DFT results

| crystal | symmetry | case | method | theoretical bandgap energy [eV] | lab value |
|---|---|---|---|---|---|
| BiIrO4 | C2/c, No. 15 | - | HSE | 0.41 | - |
| Hf4TaFe5 | P4/mmm, No. 123 | - | r²SCAN | 0.00 | - |
| U2Ir2In | P4/mbm, No. 127 | - | HSE | 0.00 | - |
| HfSnPtSe6 | R3 | at 1 GPa | HSEsol | 1.09 | - |
| In2SiTe | I-42d, No. 122 | - | HSE06+D3 | 1.27 | - |
| thorium oxysulfide | P4/nmm, No. 129 | on the r2SCAN structure | DD-r2SCANH with spin-orbit coupling | 2.30 | optical gap = 2.22 eV (at an unstated temperature, by optical absorption, on a single crystal) |
| Cs2NaRhH6 | P-3m1, No. 164 | - | HSE | 4.40 | - |
| tetragonal sodium thioantimonate | P-421c, No. 114 | - | LDA | 1.73 | - |
| Mg2RhZn3 | R-3m, No. 166 | - | r²SCAN | 0.00 | - |
| TlCdSbCl6 | P312, No. 149 | - | HSE | 3.90 | - |
| C6H2Ag2N2O4 | P43, No. 78 | - | HSE | 2.82 | - |
| double perovskite Ba2YbRuO6 | - | - | HSE | 2.19 | - |
| HfZr2TiN2 | Pm, No. 6 | - | GGA-PBEsol | 0.00 | - |
| K2MgMnCl6 | R-3m, No. 166 | - | HSE | 5.29 | - |
| MnNi7 | Fm-3m, No. 225 | at 8 GPa | PBEsol+SOC | 0.00 | - |
| dimolybdenum carbide | P-31m, No. 162 | (10-10)-oriented surface, 9.0 Å film | GGA-PBEsol | 0.00 | bulk Mo2C (phase not stated): band gap = 0 eV (a metal, no gap) |